Computed values

Formula; Space group; Case; Functional; Heat of formation [eV atom⁻¹]; measured
BCuS₂; I-42d; -; r2SCAN; -0.45; -
ZrSn2; Fddd; -; HSE06; -0.48; -
HfRhIrSn intermetallic; I-4m2; -; r2SCAN; -0.78; -
Tl5InS4; C2/m; sheet, 1 layer; r2SCAN+rVV10; -0.46; -
La₂AuGa₄Al₃ intermetallic; P-4m2; -; r2SCAN; -0.60; -
Rb₂Sc₂Bi₂S (rubidium scandium bismuth sulfide); I4/mmm; -; r2SCAN+rVV10; -1.15; -
HfTiIr₄Zn₂ intermetallic; P4/mmm; -; PET-OMat-S (machine-learned potential); -0.71; -
ScCo₆Ge₆ (scandium cobalt germanide); Imm2; -; r2SCAN; -0.21; -
TaCo₂B₃ (tantalum cobalt boride); Pnma; -; r2SCAN; -0.50; -
β-Na₂S₂; P6₃/mmc; -; HSEsol; -0.93; formation enthalpy = -1.03 eV/atom (powder, 298.15 K, experimental value quoted from the National Bureau of Standards tables)
CsLaZn₂Br₈ (cesium lanthanum zinc bromide); R-3; -; r2SCAN+rVV10; -1.59; -
Ta4W3Mo; Pmmm; -; r2SCAN; -0.12; -
Mg3Zn2Se2Te3; Imm2; -; PBEsol; -0.74; -
CrFePt₆ intermetallic; P4/mmm; m/n superlattice, m = 1, n = 1; PBEsol; -0.20; -
Sr2Bi2S7; Imma; -; r2SCAN; -0.84; -
CsTaO₃ (cesium tantalum oxide); Cmmm; -; PBEsol; -2.56; -